At the r²SCAN level, CsMgH3 in P6_3/mmc, #194 shows a formation energy of -0.3 eV per atom.
According to GW (G0W0 from PBE), Al2PSb in P-4m2, #115 (uniaxial strain ∥ [100]: +2%, transverse dimensions constant) has a computed band gap of 1.1 eV.
At the WC level, Ti2AlN in P6_3/mmc, #194 (+2.4% equibiaxial strain in (0001), other strain components zero) shows a density of states N(E) averaged over approximately E_F ± 0.2 eV of 0.494 states/eV per atom, a ΔE vs. the undeformed cell of 17.03 meV per atom and an average in-plane stress (tensile positive) of 8.617 GPa.
At the PBE0 level, rock-salt BaS in Fm-3m (+0.75% biaxial strain in the (111) plane) shows a computed minimum vertical band gap of 4.144 eV. When unstrained BaS (NaCl structure, Fm-3m) is measured, the smallest direct gap is 3.94 eV (2 K, at X).
At the r2SCAN+rVV10 level, TlBiSe2 in P-3m1, #164 shows a crystallographic density D_x of 7.87 g/cm^3 and an E_coh of 3.01 eV per atom.
At the r2SCAN+rVV10 level, Be(OH)F in Pna21 shows a formation energy of -2.5 eV per atom.
At the r2SCAN+rVV10 level, Ba2SbCl in R-3m, #166 shows a magnetic moment of 0.0 μB per atom.
According to PBE, SiGe in I-4m2 (3 + 3 superlattice) has a crystallographic density D_x of 3.783 g/cm^3, a mean NN distance of 2.418 angstrom, a lattice constant a of 3.978 angstrom, a lattice parameter c of 16.76 angstrom, an average distance between Si and its 4 nearest neighbours of 2.406 angstrom and an average distance between Ge and its 4 nearest neighbours of 2.455 angstrom.
According to PBEsol, TlInS2-II has a B_0 of 55 GPa.
According to PBE+D4, LaTe3 in Cmcm, #63 (remark: doubtful: it includes the strain energy of another functional's geometry) has a formation energy of -1.1 eV per atom.
According to r²SCAN, LiAuAl2 in Fm-3m, #225 has a cell volume per atom of 15 Å3/atom.
At the r2SCAN+U level, Zn2Ni7O10 in C2/m shows a crystallographic density D_x of 6.43 g/cm^3 and a formation energy ΔE_cp relative to the most competing phases of 63 meV per atom.
According to r2SCAN+rVV10, TlOBr in Pmmn has an average electron effective mass of 0.21 m_0.
At the r²SCAN level, Na3Tc2PdAs3 in P21/m shows a crystallographic density D_x of 5.67 g/cm^3, an E_coh of 3.60 eV per atom and a DOS at E_F of 0.421 per eV per atom.
According to r2SCAN, averaged at 300 K, Ac2Th2O6Te in Cmcm, #63 has a direction-averaged hole mass of 0.64 m_0.
According to RPBE, hexagonal close-packed K has a cell volume per atom of 67 Å3/atom. When K (Im-3m) is measured, the volume is 71.77 Å³/atom (66 K, diffraction).
According to r²SCAN, Sm2MoSiO8 in I-4, #82 has a crystallographic density D_x of 6.23 g/cm^3.
At the PBEsol, from the optical spectrum level, tetragonal Tl2Ba2CuO6 (wavelength: 633, thickness: 200) shows a Drude plasma frequency of 2.28 eV.
According to r²SCAN, CsScW2O8 in P-3m1, #164 has a high-frequency dielectric constant ε_∞ (r2SCAN) of 2.84.
According to rSCAN, BeZn2S2Se in P3m1, #156 ((0001) plane strained biaxially by +1.5%) has a computed band gap of 2.6 eV.
At the r²SCAN level, Na2MgGeS4 in I-4, #82 shows a formation energy ΔE_cp relative to the most competing phases of 19 meV per atom.
According to r2SCAN+rVV10, LiSrBi2Br in Cmcm, #63 has a flat-surface solar absorptance of 35 %, a negative of the ratio of the real to the imaginary part of the permittivity at 633 nm of 2.53, a 633 nm reflectivity of 67 %, a T_vis (daylight, 10 nm thick film) of 81 % and a reflectance difference between polarizations at 633 nm of 68 points.
At the PBEsol level, LaB6 in Pm-3m shows an intrinsic resistivity at 300 K of 7 micro-ohm cm. Experiment gives LaB6 (Pm-3m) a resistivity of 8.9 μΩ cm (CaB6-type cubic, 300 K, resistivity).
According to Tersoff (force field), 3C-SiC in F-43m (at 10 GPa) has a cell volume per atom of 10 Å3/atom. Experimentally, SiC (F-43m) at ambient pressure has a volume of 10.35 Å³/atom (diffraction).